- cubic ZnGa2O4(100) on top of cubic PbS(100): r2SCAN+rVV10 with HSE06 band edges valence band offset ΔEv (positive if lower in the substrate) -3.27 eV
- Sc3AsS2 (P-3m1): r²SCAN G 62 GPa, Young's modulus 154 GPa
- CdNi4Lu (100) surface (F-43m), top layer half a plane of Cd, then 2 Ni: r²SCAN work function Φ 4.4 eV
- ordered HfS0.2Se1.8 (Cm), sheet, 1L nanosheet: r2SCAN+D3(BJ) (remark: doubtful) electron band mass 0.38 mₑ
- ZnAu2SnS4 (C2/m): r²SCAN average volume per atom 22 Å³ per atom
- RbCr2Cl6 (P-31m): r2SCAN+U+rVV10 energy above the hull (EAH) 52 meV/atom, mass density 2.68 g/cc
- Ga6PdSr (P4/mmm): r²SCAN real relative permittivity (n² − k²) at 633 nm -4.2, dielectric loss factor ε″ at 633 nm wavelength 20
- ScGa2B3N6 (P-62m): PET-OMat-S+D3(BJ) (machine-learned potential) (remark: doubtful: it relaxed to a cell whose proportions differ from the given one's by over 8%; without LO-TO splitting) highest-frequency Γ mode without LO–TO splitting 1141 cm-1
- InPt5 (Cmmm): r²SCAN enthalpy of formation -0.3 eV per atom
- BaCuTaSe4 (P21/m): r2SCAN+rVV10 electron band mass 1.30 mₑ
- α-zirconium: HSE average volume per atom 23 Å³ per atom; vs measured: volume 23.28 Å³/atom (diffraction)
- calcium metasilicate (Cmcm): mBEEF theoretical energy gap 4.5 eV